formula	space group	system	functional	remark	result	observed
Ba3Rh(CN)3	P63/m	-	r²SCAN	-	αV/3 at 100 K 7.2 ppm/°C; αV/3 at 200 K 9.9 ppm/°C; αV/3 at 300 K 10.9 ppm/°C; αV/3 at 400 K 11.3 ppm/°C; αV/3 at 500 K 11.6 ppm/°C; αV/3 at 700 K 11.9 ppm/°C	-
AlPt4Mg2La	R-3m	-	r²SCAN	-	magnitude of e²qQ/h at the Mg site 6.43 MHz; max. NQR freq. (Mg) 1.93 MHz; zz component of the Al electric-field-gradient tensor in its principal axis system -0.48 ×10²¹ V/m²; asymmetry parameter of the electric field gradient at Al 0.00; magnitude of e²qQ/h at the Al site 1.71 MHz; max. NQR freq. (Al) 0.512 MHz	-
OsNaCsO4	I-4	-	SCAN+rVV10	-	ΔHf -1.44 eV atom⁻¹	-
VNbSe4	P2/m	-	r²SCAN+rVV10	-	zz component of the Nb electric-field-gradient tensor in its principal axis system -7.28 ×10²¹ V/m²; asymmetry parameter of the electric field gradient at Nb 0.04; magnitude of e²qQ/h at the Nb site 56.3 MHz; max. NQR freq. (Nb) 9.39 MHz; zz component of the V electric-field-gradient tensor in its principal axis system -4.98 ×10²¹ V/m²; asymmetry parameter of the electric field gradient at V 0.03	-
LiAlO2	P41212	-	PBE+D3	-	ΔHf -2.78 eV atom⁻¹	formation enthalpy = -1190 kJ/mol (298 K, Kubaschewski's thermochemical tables)
SnCdCu4	C2/m	-	PET-MAD-S 1.6 (machine-learned potential)	-	ΔHf 0.08 eV atom⁻¹	-
Zn3AsP	P2_1/m	-	r²SCAN	-	electron effective mass along the b axis 0.17 m₀; effective electron mass at 13° to the [10−1] direction 0.18 m₀; effective electron mass at 9° to the [101] direction 0.25 m₀	-
C12H10Cl2N6O8	P-1	-	r²SCAN+rVV10	-	volume per atom 10.3 Å3/atom	volume = 11.01 Å³/atom (293 K, diffraction)
AlSF	Amm2	-	HSE06+D3	-	ρ_calc 2.159 g/cm3; mean nearest-neighbour distance 1.824 Å; unit cell dimension a 3.536 Å; c-axis length 5.772 Å; average distance from the Al site to the atoms in its nearest-neighbour shell 1.655 Å	-
NpFeBaO5	C2/c	-	r²SCAN+U	-	m*_DOS (electrons) 1.8 m₀; effective density of states at the conduction band edge at 300 K 6.1e+19 cm^-3; spacing of the two lowest conduction bands in the spin channel of the CBM 0.10 eV; energy distance to the bottom of the conduction band of opposite spin 0.32 eV; hole effective mass mp* 9.4 m₀; DOS effective mass m*_DOS (holes) 8.1 m₀	-
HgO	P3221	+4.5% biaxial strain in the (11-20) plane	BLYP+D3(BJ)	-	frequency of the lowest Γ-point optical mode (negative values denote imaginary frequencies) 30.60 cm^-1	-
Al4Zn2Ca3	C2/m	-	r²SCAN	-	reflection dip wavelength λ_dip 400 nm; R at the reflectance dip 51 %	-
Y7Rh3	P63mc	-	r²SCAN	-	shear modulus of elasticity 23 GPa; Young's modulus 60 GPa	-
amorphous B0.53Ca0.2Si0.18Al0.09O1.49	-	-	r²SCAN+rVV10	a learned potential made the glass	cv (harmonic, 500 K) 1.05 kJ/(kg K); cv (harmonic, 600 K) 1.13 kJ/(kg K)	-
monoclinic HfO2	P21/c	+1% biaxial strain in the (010) plane	DD-PBE0	-	computed bandgap 6.02 eV	unstrained HfO2 (monoclinic, P21/c): band gap = 5.8 eV
AlCuLa	P-62m	-	r²SCAN	-	ε′(633 nm) -2.7; ε″(633 nm) 23	-
Sr4Ge5Si2	P2/m	-	r²SCAN	-	bulk modulus 49 GPa	-
Sn3CuNi3	Cm	-	r²SCAN+rVV10	-	density of states N(E) averaged over approximately EF ± 0.2 eV 0.504 states/eV per atom	-
Nb2BaO6	Pbam	-	r²SCAN	-	occupation n_5p per Ba atom 5.9; centroid of the occupied Ba 5p PDOS (E_VBM = 0) -10.35 eV; occupation n_4d per Nb atom 2.5; centroid of the occupied Nb 4d PDOS (E_VBM = 0) -3.69 eV; occupation n_2p per O atom 4.9; centroid of the occupied O 2p PDOS (E_VBM = 0) -2.29 eV	-
WFeMg2O6	P2_1/c	-	r²SCAN+U	-	net magnetization 0.00 Bohr magnetons per atom	-
Ir7Ni3	C2/m	193Ir Mössbauer spectrum	r²SCAN	-	average isomer shift relative to Ir metal 0.37 mm/s	-
SnHfEuRaO6	F-43m	-	r²SCAN	-	mean Bader atomic volume of radium 23.5 Å3; mean Bader atomic volume of europium 19.1 Å3; mean Bader atomic volume of hafnium 9.7 Å3; mean Bader atomic volume of tin 9.5 Å3; mean Bader atomic volume of oxygen 13.4 Å3	-
LaNi2Pt3	P6/mmm	-	r²SCAN	metallic, and in good metals electrons carry most of the heat	Pugh's ductility index (B/G) 2.16; compressional wave velocity 4.47 km/s; transverse sound velocity 2.39 km/s; average elastic wave velocity vm 2.67 km/s; T_Debye 310 K; glass limit of κ_lat 0.78 W/m-K	-
SnAu	P6/mmm	with the lattice vectors of CuSn	r²SCAN	doubtful	density of states N(E) averaged over approximately EF ± 0.2 eV 0.350 states/eV per atom	-
chalcopyrite AgAlS2	I-42d	-	LDA	-	ΔHf -0.84 eV atom⁻¹	-
AsS2	C2/m	-	vdW-DF2	-	computed smallest valence-to-conduction band gap at the same k-point 1.210 eV	-
Ti2Mn6Ca7SrO20	P1	-	r²SCAN+U	-	computed bandgap 0.00 eV	-
Ti8C5O3	R-3m	-	r²SCAN	-	density of states at the Fermi energy 0.34 per eV per atom	-
GaIrCoFe	F-43m	-	r²SCAN	-	single-crystal elastic constant C11 279 GPa; single-crystal elastic constant C12 192 GPa; single-crystal elastic constant C44 131 GPa	-
Fe4TaSc	F-43m	neutral antisite Fe on the Sc sublattice, periodic cell with 24 atoms	HSE06	-	density of states N(E) averaged over approximately EF ± 0.4 eV 0.311 states/eV per atom; spin polarization near the Fermi level 37.17 %; total magnetization of the cell 37.2 μ_B; maximum local spin moment 3.333 μ_B	-
Sn2PdSc	I4/mmm	-	r²SCAN	-	total DOS at the Fermi energy calculated with SOC 0.52 per eV per atom	-
Rh2MoV	Cmmm	-	r²SCAN	metallic, and in good metals electrons carry most of the heat	Pugh's ductility index (B/G) 2.16; compressional wave velocity 6.48 km/s; transverse sound velocity 3.47 km/s; average elastic wave velocity vm 3.87 km/s; T_Debye 478 K; glass limit of κ_lat 1.3 W/m-K	-